First-principles data

r²SCAN gives Nb1 Ta3 Ti1 in C2/m a density of states at the Fermi energy of 1.34 per eV per atom. r²SCAN+D3(BJ) predicts that CaLaAsS in R3m (remark: without LO-TO splitting) has a highest phonon wavenumber at q = 0 (without LO–TO splitting) of 223 1/cm. r²SCAN gives Ge3 Pt1 Sr1(100) in I4mm (terminated by Ge3 Pt1 Sr1 over Ge3 Pt1 Sr1) a mean of the two principal surface stresses (tension positive) of 1.7 N/m. r²SCAN gives Cu1 Na1 S3 Zr1 in Cmcm a Fröhlich coupling constant α for holes of 2.15, a binding energy of the hole polaron of 68 meV, an effective mass of the hole polaron of 1.3 m0 and an effective LO phonon energy ħω_LO of 32 meV. r²SCAN predicts that C1 Ga1 Te1 Y4 in Cmcm has an ε<sub>1</sub> at 633 nm of 0.69 and an imaginary part of the dielectric function at 633 nm of 15. HSE predicts that Co<sub>Si</sub> in amorphous O<sub>0.6667</sub>Hf<sub>0.1667</sub>Si<sub>0.1667</sub> (remark: this method missed its lab check; a learned potential made the glass) has a SD of vertical charge transition level from E<sub>VBM</sub> across defect sites (q: +1 → 0) of 0.61 eV, a SD of vertical charge transition level from E<sub>VBM</sub> across defect sites (q: 0 → -1) of 0.36 eV, a SD of vertical charge transition level from E<sub>VBM</sub> across defect sites (q: -1 → 0) of 0.39 eV, a SD of vertical charge transition level from E<sub>VBM</sub> across defect sites (q: -1 → -2) of 0.64 eV, a SD of vertical charge transition level from E<sub>VBM</sub> across defect sites (q: -2 → -1) of 0.45 eV and a SD of vertical charge transition level from E<sub>VBM</sub> across defect sites (q: -3 → -2) of 0.36 eV. a hydrogen-like model (on r²SCAN+rVV10's band mass) gives N vacancy in Zn2InGaAl2Sn2N8 in Pc (remark: a hydrogen-like estimate) a donor ionisation energy E<sub>C</sub> − E<sub>D</sub> calculated with DD-RSH-CAM of 0.02 eV. r²SCAN gives Hf1 N4 Zr2 in C2/m (temperature: 300) a largest eigenvalue of κ<sub>lat</sub> (r2SCAN, phonon BTE, T = 300 K) of 14.72 W/m-K, a Tr(κ<sub>L</sub>)/3 of the isotopically pure material at room temperature (BTE, r2SCAN functional) of 9.44 W/m-K, a four-phonon scattering fraction for heat-carrying modes at room temperature from the Boltzmann transport equation with r2SCAN of 11.7 %, a phonon mean-free-path at a normalised accumulated thermal conductivity of 0.5 at room temperature (Peierls–Boltzmann equation, r²SCAN) of 12.6 nm, a lattice thermal conductivity κ<sub>a</sub> at room temperature from r2SCAN BTE calculations of 7.19 W/m-K and a lattice contribution to the thermal conductivity along b at room temperature (Boltzmann transport, r2SCAN meta-GGA) of 14.72 W/m-K. r²SCAN+rVV10 predicts that Rb2 S6 U1 Y2 in C2/m has a formation energy per atom of -2.07 eV atom⁻¹. r²SCAN+rVV10 shifted to the HSE06 gap gives C4H10Cl2CuN2O4 in C2/c a refractive index extrapolated to infinite wavelength of 1.66, a high-frequency dielectric constant of 2.75, an index of refraction n for 589 nm light of 1.68, an optical birefringence (λ → ∞) of 0.117, a Δn(589 nm) of 0.126 and an Abbe's number of 42. MACE-MPA-0 (machine-learned potential) predicts that As3 Ga3 In2 Sb2 in R3m (cell parameters taken from In<sub>2</sub>Ga<sub>3</sub>P<sub>3</sub>Sb<sub>2</sub>) has a lowest Γ-point phonon frequency excluding acoustic modes (imaginary reported as negative) of 25.37 1/cm. HSE gives TiO<sub>2</sub>(B) in C2/m an average volume per atom of 11.8 Å³ per atom. When TiO2 (P42/mnm) is measured, the volume is 10.41 Å³/atom (diffraction). r²SCAN predicts that Zn2GaAl6 in C2/m has an electric field gradient V<sub>zz</sub> at Zn of -2.32 ×10²¹ V/m², an EFG asymmetry parameter η at the Zn site of 0.15, an absolute value of eQV_zz/h at the zinc nucleus of 6.86 MHz, a highest-frequency Zn NQR line of 2.05 MHz, an electric field gradient V<sub>zz</sub> at Ga of -6.77 ×10²¹ V/m² and an EFG asymmetry parameter η at the Ga site of 0.67. DD-RSH-CAM predicts that N<sub>Br</sub> in Br1 N1 Th1 in P4/nmm (remark: further charges may be stable) has a trap level E<sub>t</sub> − E<sub>v</sub> (+1/0) of 1.71 eV, a trap depth E<sub>c</sub> − E<sub>t</sub> (+1/0) of 2.44 eV, a trap level E<sub>t</sub> − E<sub>v</sub> (0/-2) of 2.92 eV and a trap depth E<sub>c</sub> − E<sub>t</sub> (0/-2) of 1.23 eV. r²SCAN gives Al3 Cu2 Ni1 Sc1 Zr2 in Amm2 an electric field gradient V<sub>zz</sub> at Sc of -2.51 ×10²¹ V/m², an EFG asymmetry parameter η at the Sc site of 0.20, an absolute value of eQV_zz/h at the scandium nucleus of 13.3 MHz, a highest-frequency Sc NQR line of 2.85 MHz, an electric field gradient V<sub>zz</sub> at Zr of -5.41 ×10²¹ V/m² and an EFG asymmetry parameter η at the Zr site of 0.60. r²SCAN gives Co1 Ga3 Ti4 in Pmm2 a density of states at the Fermi energy of 0.67 per eV per atom. HSE06 with spin–orbit coupling gives YbMg2Sb2 in P-3m1 a Seebeck coefficient S of the undoped material at 600 K of -275 uV/K and a Seebeck coefficient S of the undoped material at 900 K of -402 uV/K. r²SCAN and HSE06 gives La3NiGaS7 in P63 a longitudinal e<sub>max</sub> of 1.59 C m⁻², a longitudinal d<sub>max</sub> of 60.2 pC/N, a highest piezoelectric d constant for shear deformation of 64.0 pC/N, an absolute value of the hydrostatic piezoelectric charge coefficient of 15.7 pC/N, a maximum longitudinal piezoelectric voltage coefficient of 227 mV m/N and a largest squared electromechanical coupling coefficient for thickness vibration of 20.1 %. r²SCAN+rVV10 gives C<sub>13</sub>H<sub>9</sub>F<sub>2</sub>NO in P-1 an absolute value of eQV_zz/h at the nitrogen nucleus of 3.69 MHz and a highest-frequency N NQR line of 2.99 MHz. r²SCAN predicts that B2 Rh5 Sc2 W1 in P4/mbm has a spectral reflectance R(λ) at 450 nm of 49 %, a spectral reflectance R(λ) at 550 nm of 45 %, a spectral reflectance R(λ) at 633 nm of 47 % and a spectral reflectance R(λ) at 650 nm of 48 %. r²SCAN+rVV10 predicts that S2 Se1 in P1 has an average Se Bader charge of 0.18 e and an average S Bader charge of -0.09 e. r²SCAN+rVV10 gives Li2InSbI6 in R-3 an occupation n_5s per In atom of 1.9, a normalized first moment of the occupied In 5s projected density of states about the VBM of -3.26 eV, an occupation n_5p per In atom of 1.0, an occupation n_5s per Sb atom of 2.0, a normalized first moment of the occupied Sb 5s projected density of states about the VBM of -8.98 eV and an occupation n_5p per Sb atom of 2.4. r²SCAN predicts that VFe5Al4 in P4/mmm has a formation energy per atom of -0.19 eV atom⁻¹. r²SCAN+rVV10 gives amorphous As<sub>21</sub>Sb<sub>46</sub>Se<sub>33</sub> (remark: a learned potential made the glass) a density (d) of 5.521 g/cc, a modulus of elasticity of 26.268 GPa, a mean coordination of 2.800, an average distance between bonded atoms of 2.689 angstrom and an energy of formation from the elements of -0.030 eV atom⁻¹.